r2SCAN gives triclinic K2Zn(NH2)4 [P-1] a modulus of rigidity of 6.8 GPa, a Young's modulus E of 18.2 GPa, a negative ratio of transverse to axial strain of 0.33, a ρ_calc of 2.05 g/cm3, a K of 17.0 GPa and a universal elastic anisotropy (A_U) of 3.8. In the lab, it shows a density of 1.98 g/cm³ (single crystal, measured density).

r2SCAN gives monoclinic ordered Ta0.5Nb0.5Os4 [Pm] a modulus of rigidity of 194 GPa and a Young's modulus E of 493 GPa.

r2SCAN predicts that NiSn4 [P4/mmm] has a modulus of rigidity of 29.4 GPa, a Young's modulus E of 77.2 GPa, a negative ratio of transverse to axial strain of 0.31, a ρ_calc of 7.49 g/cm3, a K of 68.8 GPa and a universal elastic anisotropy (A_U) of 0.86.

r2SCAN gives La4Ga3Ge [Pmm2] a modulus of rigidity of 31 GPa and a Young's modulus E of 79 GPa.

r2SCAN predicts that monoclinic Mn2Be3B2 (manganese beryllium boride) [C2/m] has a modulus of rigidity of 173 GPa and a Young's modulus E of 387 GPa.

r2SCAN+rVV10 predicts that orthorhombic CsAuTe (cesium gold telluride) [Pmma] has a modulus of rigidity of 7 GPa and a Young's modulus E of 19 GPa.

r2SCAN gives Ag2ZnAl [Pmm2] a modulus of rigidity of 25.5 GPa, a Young's modulus E of 70.6 GPa, a negative ratio of transverse to axial strain of 0.38, a ρ_calc of 7.97 g/cm3, a K of 99.9 GPa and a universal elastic anisotropy (A_U) of 9.1.

r2SCAN predicts that orthorhombic K2MgTe2 (potassium magnesium telluride) [Ibam] has a modulus of rigidity of 8 GPa and a Young's modulus E of 20 GPa.

r2SCAN predicts that Li5MoO5 [C2/m] has a modulus of rigidity of 71 GPa and a Young's modulus E of 176 GPa.

r2SCAN gives NbW4Ir5 [P4/mmm] a modulus of rigidity of 187 GPa, a Young's modulus E of 474 GPa, a negative ratio of transverse to axial strain of 0.27, a ρ_calc of 19.7 g/cm3, a K of 340 GPa and a universal elastic anisotropy (A_U) of 0.72.

r2SCAN gives monoclinic Cu3In2GaSe6 (copper indium gallium selenide) [C2] a modulus of rigidity of 26 GPa and a Young's modulus E of 68 GPa.

r2SCAN gives hexagonal intermetallic ScAl3 [P63/mmc] a modulus of rigidity of 74.0 GPa, a Young's modulus E of 175 GPa, a negative ratio of transverse to axial strain of 0.18, a ρ_calc of 3.06 g/cm3, a K of 92.2 GPa and a universal elastic anisotropy (A_U) of 0.05. Experiment gives ScAl3 (L12 ordered cubic, Pm-3m) a bulk modulus of 91.5 GPa (298 K). Experiment gives ScAl3 (L1_2, Pm-3m) a shear modulus of 68 GPa (298 K). Experiment gives ScAl3 (Pm-3m) a Young's modulus of 166 GPa (295 K), a Poisson's ratio of 0.201 and a density of 3.032 g/cm³ (X-ray density).

r2SCAN predicts that hexagonal ScAl3C3 (scandium aluminum carbide) [P63/mmc] has a modulus of rigidity of 151 GPa, a Young's modulus E of 352 GPa, a negative ratio of transverse to axial strain of 0.17, a ρ_calc of 3.32 g/cm3, a K of 176 GPa and a universal elastic anisotropy (A_U) of 0.04.

r2SCAN gives monoclinic intermetallic La8Rh3Ir2 [C2/m] a modulus of rigidity of 16.1 GPa, a Young's modulus E of 42.0 GPa, a negative ratio of transverse to axial strain of 0.31, a ρ_calc of 7.29 g/cm3, a K of 34.2 GPa and a universal elastic anisotropy (A_U) of 0.34.

r2SCAN gives KGdCuWO6 [P21] a modulus of rigidity of 40 GPa and a Young's modulus E of 102 GPa.

r2SCAN+rVV10 predicts that orthorhombic CaGeSe2 [Pmn21] has a modulus of rigidity of 31.2 GPa, a Young's modulus E of 77.3 GPa, a negative ratio of transverse to axial strain of 0.24, a ρ_calc of 4.58 g/cm3, a K of 49.0 GPa and a universal elastic anisotropy (A_U) of 1.0.

r2SCAN predicts that orthorhombic intermetallic BaAu2Al [Pnma] has a modulus of rigidity of 19.6 GPa, a Young's modulus E of 53.0 GPa, a negative ratio of transverse to axial strain of 0.35, a ρ_calc of 9.28 g/cm3, a K of 60.1 GPa and a universal elastic anisotropy (A_U) of 0.86.

r2SCAN gives hexagonal intermetallic Hf2Cr3Ir [P63/mmc] a modulus of rigidity of 81.2 GPa, a Young's modulus E of 204 GPa, a negative ratio of transverse to axial strain of 0.26, a ρ_calc of 12.4 g/cm3, a K of 139 GPa and a universal elastic anisotropy (A_U) of 0.16.

r2SCAN+U predicts that trigonal Ba3MnTi2O9 (barium manganese titanium oxide) [P-3m1] has a modulus of rigidity of 118 GPa, a Young's modulus E of 290 GPa, a negative ratio of transverse to axial strain of 0.23, a ρ_calc of 6.27 g/cm3, a K of 177 GPa and a universal elastic anisotropy (A_U) of 0.15.

r2SCAN gives Sm2Tl [Pmmn] a modulus of rigidity of 24.4 GPa, a Young's modulus E of 63.5 GPa, a negative ratio of transverse to axial strain of 0.30, a ρ_calc of 9.40 g/cm3, a K of 53.2 GPa and a universal elastic anisotropy (A_U) of 0.65.

r2SCAN+rVV10 predicts that CaHgSn2P4 [I-4] has a modulus of rigidity of 15 GPa and a Young's modulus E of 42 GPa.

r2SCAN+U+rVV10 predicts that orthorhombic CuFeRh2O5 (copper iron rhodium oxide) [Cmc21] has a modulus of rigidity of 55 GPa and a Young's modulus E of 148 GPa.

r2SCAN gives KAl2Ge2 [I4/mmm] a modulus of rigidity of 15 GPa and a Young's modulus E of 38 GPa.

r2SCAN gives trigonal BaBiNbO6 (barium bismuth niobium oxide) [P-31c] a modulus of rigidity of 31.2 GPa, a Young's modulus E of 82.9 GPa, a negative ratio of transverse to axial strain of 0.33, a ρ_calc of 5.94 g/cm3, a K of 71.3 GPa and a universal elastic anisotropy (A_U) of 1.7.

r2SCAN gives trigonal Rb2PtC2 (rubidium platinum carbide) [P-3m1] a modulus of rigidity of 17.6 GPa, a Young's modulus E of 46.2 GPa, a negative ratio of transverse to axial strain of 0.31, a ρ_calc of 4.93 g/cm3, a K of 28.1 GPa and a universal elastic anisotropy (A_U) of 16.

r2SCAN predicts that rhombohedral Pd4Al3Ge (palladium aluminum germanide) [R3] has a modulus of rigidity of 69.4 GPa and a Young's modulus E of 182 GPa.

r2SCAN predicts that B2 YAl has a modulus of rigidity of 38.2 GPa, a Young's modulus E of 96.1 GPa, a negative ratio of transverse to axial strain of 0.26, a ρ_calc of 4.12 g/cm3, a K of 66.2 GPa and a universal elastic anisotropy (A_U) of 3.8. Experiment gives YAl (Cmcm) a density of 3.921 g/cm³ (X-ray density).

r2SCAN gives orthorhombic TiV2C2 (titanium vanadium carbide) [Immm] a modulus of rigidity of 149 GPa, a Young's modulus E of 363 GPa, a negative ratio of transverse to axial strain of 0.22, a ρ_calc of 5.22 g/cm3, a K of 210 GPa and a universal elastic anisotropy (A_U) of 0.74.

r2SCAN predicts that monoclinic Y2In3Si2 (yttrium indium silicide) [C2/m] has a modulus of rigidity of 44.0 GPa, a Young's modulus E of 110 GPa, a negative ratio of transverse to axial strain of 0.25, a ρ_calc of 6.15 g/cm3, a K of 71.9 GPa and a universal elastic anisotropy (A_U) of 0.35.

r2SCAN predicts that epsilon-ZrH2 [I4/mmm] has a modulus of rigidity of 26.8 GPa, a Young's modulus E of 75.5 GPa, a negative ratio of transverse to axial strain of 0.41, a ρ_calc of 5.64 g/cm3, a K of 137 GPa and a universal elastic anisotropy (A_U) of 4.2. Experiment gives ZrH2 (I4/mmm) a density of 5.67 g/cm³ (listed for the tritide) and a bulk modulus of 125 GPa.

r2SCAN gives tetragonal SrGaN (strontium gallium nitride) [P4/nmm] a modulus of rigidity of 18.6 GPa, a Young's modulus E of 50.8 GPa, a negative ratio of transverse to axial strain of 0.37, a ρ_calc of 5.08 g/cm3, a K of 62.4 GPa and a universal elastic anisotropy (A_U) of 19.

r2SCAN predicts that orthorhombic intermetallic Zr3Rh5 [Cmcm] has a modulus of rigidity of 42.8 GPa, a Young's modulus E of 120 GPa, a negative ratio of transverse to axial strain of 0.40, a ρ_calc of 9.95 g/cm3, a K of 196 GPa and a universal elastic anisotropy (A_U) of 1.5.